Computed values

| crystal | symmetry | system | theory | calculated E_gap [eV] | measured |
|---|---|---|---|---|---|
| CaPb2O2Br2 | C2/m | - | HSE06 | 3.4 | - |
| Dy2CN2O2 | P-3m1 | on the lattice of La2CN2O2 | r2SCAN | 0.2 | - |
| CsCl-type TaMo | - | constrained to the MoW lattice | HSE06 | 0.0 | - |
| orthorhombic Au2 P1 Rb1 Se4(010) surface | I222 | film 8.0 angstroms in thickness | HISS | 3.3 | - |
| hexagonal Cl1 K1 | P63/mmc | - | HSE06 | 6.1 | Cl1 K1 (phase not stated): band gap 8.5 eV (approximate, exciton absorption not clearly separated, optical absorption) |
| trigonal Ca2 Hg1 O6 Zn3 | P3m1 | - | CAM-B3LYP | 4.2 | - |
| tetragonal Co5 Mn4 | I4/mmm | +2.4% [100] uniaxial strain | HSE06 | 0.0 | - |
| orthorhombic Cu1 Ga4 | Cmmm | - | r2SCAN | 0.0 | - |
| monoclinic Al2 Br1 Cu1 S3 | Cm | - | DD-PBE0 | 3.5 | - |
| trigonal Ba3 Co1 O9 Sb2 | P-3m1 | - | HSE06 | 1.5 | - |
| wurtzite GaN | P63mc | - | GW (G0W0 from r²SCAN) | 3.5 | band gap 3.4 eV (wurtzite, optical) |
| monoclinic Mo5 Se8 Te2 | Cm | - | LDA | 0.8 | - |
| rhombohedral Cl6 Ge1 Li2 Mg1 | R3 | - | HSE06 | 4.9 | - |
| hexagonal B3 Ru2 | P63/mmc | under biaxial strain of +1% in the (11-20) plane | OFR2 | 0.0 | - |
| Sc2PaMoO8 | Cmmm | - | HSE06 | 2.1 | - |
| BeCd2ZnS4 | R3m | - | HSE06 | 2.6 | - |